Simulation summary

At the r2SCAN+rVV10 with HSE06 band edges level, the GeS(100) (Pnma)/RbNdS2(0001) (R-3m) heterojunction (remark: 4f levels left out) shows a barrier height for holes going from GeS to RbNdS2 of -1.00 eV and a barrier height for electrons going from RbNdS2 to GeS of -2.38 eV.
At the DFT (r2SCAN) level, Ga3Au2Ba (No. 191) shows a Ba 5p PDOS per atom integrated over occupied states of 6.0, a centroid of the occupied Ba 5p PDOS (EF = 0) of -13.48 eV, an Au 5d PDOS per atom integrated over occupied states of 9.6, a centroid of the occupied Au 5d PDOS (EF = 0) of -4.94 eV, a Ga 4s PDOS per atom integrated over occupied states of 1.3 and a centroid of the occupied Ga 4s PDOS (EF = 0) of -6.20 eV.
According to HSE06+D3, C6H12N2O8 (No. 2) (pressurized to 2 GPa) has a maximum first-shell O–neighbour separation r_max of 1.259 angstrom and a volumetric strain of -10.37 %.
At the DFT (r2SCAN) level, RhNiZr2 (No. 38) shows a Zr-4d N(EF) per eV per Zr atom of 0.95, a Ni-3d N(EF) per eV per Ni atom of 0.31 and a Rh-4d N(EF) per eV per Rh atom of 0.22.
According to r2SCAN+rVV10, a MnIr(101) (P4/mmm)/LaRu2(111) (Fd-3m) junction has an ideal work of separation (W_sep) of 3.20 J/m^2, a closest atomic contact across the interface of 2.61 angstrom and a contact potential across the interface of 2.13 eV.
At the DFT (r2SCAN) level, a (101)-cut slab of Ti2La3N6 (roughly 8 angstroms thick, using the ordered phase's crystallographic axes) shows a DOS within ~0.2 eV of EF of 0.278 states/eV per atom.
According to DFT (r2SCAN), Rh5Ta2Ti (No. 55) has a real part of the dielectric function at 633 nm of 13 and an ε″(633 nm) of 27.
At the mBEEF level, Al2Ni2Co (No. 139) (remark: doubtful: it includes the strain energy of another functional's geometry) shows a formation energy per atom of -0.58 eV/atom.
According to hybrid DFT (HSE06), the (100) surface of CuZn8 (I4/mmm) (8.0 Å film) (remark: doubtful) has a DOS within ~0.2 eV of EF of 0.311 states/eV per atom.
At the TPSSh level, Cd3MgS2Se2 (No. 160) (ε_biax = +3% in the (0001) plane) shows a theoretical band-gap energy of 1.05 eV.
According to r2SCAN+U, a random alloy of W0.75Rh0.25O2 (P42/mnm) has an average W–O nearest-neighbor distance of 2.02 angstrom and an average Rh–O nearest-neighbor distance of 2.05 angstrom.
According to r2SCAN+U+rVV10 shifted to the HSE06 gap, Cs2CoC2O6 (No. 12) has a n∞ of 1.70, an ion-clamped dielectric constant of 2.91, a refractive index at a wavelength of 589 nm of 1.72, a Δn (long-wavelength limit) of 0.152, a birefringence at 589 nm of 0.164 and an Abbe coefficient of 52.
According to DFT (r2SCAN), Gd5Y11O24 (P1) has a dNN(Y–O) of 2.25 angstrom and a dNN(Gd–O) of 2.27 angstrom.
At the DFT (r2SCAN) level, Ta2Mg2O7 (No. 2) shows an electron band mass of 1.80 m₀.
According to r2SCAN+rVV10, spinel MgY2Se4 (at T = 300 K) has a wavenumber below which modes carry 50% of the heat in a polycrystal with 100 nm grains of 51 cm^-1 and a wavenumber below which modes carry 90% of the heat in a polycrystal with 100 nm grains of 149 cm^-1.
According to r2SCAN+rVV10 shifted to the HSE06 gap, Li3SbSe4 (I-42m) has a theoretical absorption edge offset above Eg of 0.13 eV, a photon energy hν at the 10 per micron onset of direct absorption of 2.79 eV, a direct absorption coefficient at 589 nm of 0.00 per μm and a η_max of an ideal 0.5 μm thick solar cell (direct transitions only) of 11.1 %.
At the hybrid DFT (HSE06) level, NpU2Na3N6 (No. 12) shows a theoretical minimum direct band gap of 1.41 eV.
According to DFT (r2SCAN), CdMg2P2 (No. 156) has a dNN(Mg–P) of 2.55 angstrom and a dNN(Cd–P) of 2.58 angstrom.
According to r2SCAN+rVV10, In2CaTe4 (No. 97) (at T = 300 K) has a κL along a in a single 100 nm grain of 0.36 W m⁻¹ K⁻¹, a lattice thermal conductivity along the b axis within a single 100 nm grain of 0.36 W m⁻¹ K⁻¹ and a lattice thermal conductivity along the c axis within a single 100 nm grain of 0.96 W m⁻¹ K⁻¹.
According to SevenNet-0 (machine-learned potential), SnTi2 (No. 65) has a lowest q = 0 optical phonon frequency ν_opt (minus sign if imaginary) of 75.47 cm^-1.
According to DFT (r2SCAN), InGd3O6 (No. 36) (at T = 600 K) has a cubic anharmonicity of the forces at classical thermal amplitudes as a percentage of the harmonic term of 24, a 100 × τ_4ph⁻¹/τ_total⁻¹ for heat-carrying modes of 12 and a percentage of κ_lat carried by phonon coherences of 24.
According to PET-MAD-S 1.6 (machine-learned potential), ZrSc3Sb2 (No. 115) has a lowest q = 0 optical phonon frequency ν_opt (minus sign if imaginary) of 85.07 cm^-1.
According to DFT (r2SCAN), Sc8IrAg2 (C2/m) has a DOS(EF) (with SOC) of 0.45 per eV per atom.
According to PBEsol+SOC, α-O (uniaxial [010] strain of -1%) has a maximum spin magnetic moment on a single atom of 0.806 Bohr magnetons and a largest magnitude of the atomic orbital moment μL of 0.001 Bohr magnetons.
According to DFT (r2SCAN), Cu2GeSe3 (No. 9) has an rms displacement u_rms of Cu along [100] at T = 298 K of 0.130 angstrom, a u_rms(Cu) along b at 298 K of 0.128 angstrom, a square root of the c-axis mean-square displacement (MSD) of Cu at 298 K of 0.132 angstrom, an rms displacement u_rms of Ge along [100] at T = 298 K of 0.095 angstrom, a u_rms(Ge) along b at 298 K of 0.097 angstrom and a square root of the c-axis mean-square displacement (MSD) of Ge at 298 K of 0.100 angstrom.
At the DFT (r2SCAN) level, Ba2ZnGe (P21/m) shows an elastic stiffness constant C44 of 23.5 GPa, an elastic stiffness constant C55 of 11.1 GPa, an elastic stiffness constant C66 of 15.8 GPa, an elastic stiffness constant C15 of -5.9 GPa, an elastic stiffness constant C25 of -2.0 GPa and an elastic stiffness constant C35 of -0.9 GPa.
At the DFT (r2SCAN) level, GaTiNi2 (No. 194) shows a zz component of the Ni electric-field-gradient tensor in its principal axis system of -3.17 ×10²¹ V/m², an asymmetry parameter of the electric field gradient at Ni of 0.00, a magnitude of the Ni quadrupole coupling constant of 12.4 MHz, a max. NQR freq. (Ni) of 6.20 MHz, a zz component of the Ti electric-field-gradient tensor in its principal axis system of -4.11 ×10²¹ V/m² and an asymmetry parameter of the electric field gradient at Ti of 0.00.
At the ensemble Monte Carlo (on r2SCAN's valleys corrected by HSE06) level, TiGe3O8 (No. 71) (bands: hse06, direction: fastest, kelvin: 300, field: 300, length: 50) (remark: with couplings borrowed from higher states) shows a maximum electron drift velocity of 1.14 10⁷ cm/s, an electric field to reach 90% of the maximum electron drift velocity of 940 kV/cm, an electron drift velocity vd at E = 300 kV/cm of 0.74 10⁷ cm/s, an ensemble-averaged electron energy at a field strength of 300 kV/cm of 0.061 eV, a mean electron velocity over the first 50 nm of travel (E = 300 kV/cm) of 0.73 10⁷ cm/s and an electron drift mobility in the field direction from Monte Carlo simulation of 52 cm²/Vs.
At the DFT (r2SCAN) level, Cu3(PO4)2·H2O (C2/c) shows a cell volume per atom of 10.2 Å³/atom. Measurements on Cu3(PO4)2·H2O (C2/c) find a volume of 10.33 Å³/atom (diffraction).
According to hybrid DFT (HSE06), an arsenic-on-gallium antisite adjacent to silicon replacing gallium (As(Ga)–Si(Ga)) in GaAs (remark: shallow levels aren't counted) has an upper limit of the stable charge-state range of 3 e and a lowest charge at which the defect is stable of 1 e.
According to r2SCAN+rVV10 with HSE06 band edges, chlorine replacing sulfur (Cl(S)) in ordered BaSe0.5S0.5 (No. 166) (remark: further charges may be stable) has a charge-state transition level (1+/0) referenced to the VBM of 2.87 eV and a charge-state transition level (1+/0) under the CBM of 0.04 eV.
According to r2SCAN with HSE06 band edges, a hydrogen interstitial defect (H(i)) in Mo3Mg2O8 (No. 186) has a no-phonon line energy for hole trapping by the defect in charge state 0 of 1.73 eV, a relaxation energy E_rel (hole capture, initial charge 0) of 0.49 eV, an average phonon energy for hole capture in charge state 0 of 78 meV, a lower bound on the electron–phonon coupling strength (Huang–Rhys S) for hole capture at defect charge 0 of 6.3, a classical barrier ΔEb for non-radiative hole capture in the 0 charge state of 0.79 eV and an Eem (radiative h⁺ capture, initial charge 0) of 1.24 eV.